Calculated properties

[r2SCAN meta-GGA] InAuNi4 (F-43m, no. 216): real dielectric function ε1(633 nm) = -10, Im(ε) at 633 nm = 17
[r2SCAN meta-GGA] SrSbO3 (P21/c): mean atomic volume = 14.3 Å3/atom
[r2SCAN meta-GGA] In4CuBa (Cmcm, no. 63): mean Bader atomic volume of barium = 26.9 Å³, mean Bader atomic volume of copper = 18.0 Å³, mean Bader atomic volume of indium = 27.3 Å³
[r2SCAN meta-GGA] CuPd6Mg2 (P4_2/mnm, no. 136): ΔHf = -0.44 eV/atom
[r2SCAN+rVV10] ZrCaNa2Se4 (P2/m, no. 10): mean atomic volume = 24.2 Å3/atom
[HSE06 hybrid DFT] Zn4Au5Ge (P4/mmm, no. 123), (101) slab, 12.5 Å film: work function = 4.40 eV
[r2SCAN meta-GGA] ZnPt8Rh2 (C2/m, no. 12): shear elastic modulus = 84.9 GPa, Young modulus = 229 GPa, Poisson's ratio σ = 0.35, volumetric mass density = 18.6 g/cm^3, hydrostatic bulk modulus = 249 GPa, AU = 0.30
[r2SCAN meta-GGA] FeSc6S2 (P-62m, no. 189): product of resistivity and electron mean free path along the least favourable axis = 49.7 ×10⁻¹⁶ Ω m², spin polarization P of the electric current = 1 %
[r2SCAN+rVV10 with HSE06 band edges] Ba2TiS4 (P21/m), P on S's site, site 2e at 0.63 0.25 0.95, in the growth that favours it most: E_form at the VBM (q = +3) = -0.86 eV, E_form at the VBM (q = +2) = 0.00 eV, E_form at the VBM (q = +1) = 0.43 eV, E_form at the VBM (q = 0) = 2.05 eV, E_form at the VBM (q = -1) = 3.47 eV
[r2SCAN meta-GGA] amorphous Al32Zr29Hf27Ti12 oxide (remark: a learned potential made the glass): total dielectric constant (electronic + ionic) = 17.699
[r2SCAN+D3(BJ)] C4H10F4GeS2 (P21/c), at 1.5 GPa: mean atomic volume = 9.2 Å3/atom; vs measured: C4H10F4GeS2 (P21/c) at ambient pressure: volume 10.28 Å³/atom (120 K, diffraction)
[r2SCAN meta-GGA] strontium yttrium oxide (SrY2O4) (Pnma, no. 62): electronic dielectric constant = 3.85, lowest Γ-point optical vibrational wavenumber = 71 1/cm, max. Gamma-point phonon frequency (incl. LO/TO splitting) = 628 1/cm
[r2SCAN meta-GGA] Hf2AlGe3 (Amm2), (100) surface: work function = 4.36 eV
[r2SCAN+U] MoCaSiO5 (C2/c, no. 15): ΔHf = -2.87 eV/atom
[r2SCAN meta-GGA] IrLa4 (I4_1/amd, no. 141): local magnetic moment on La = 0.06 μB
[r2SCAN meta-GGA] Ga2LiCsSe2Cl4 (P1, no. 1), (100) slab: γ_surf = 0.12 J/m2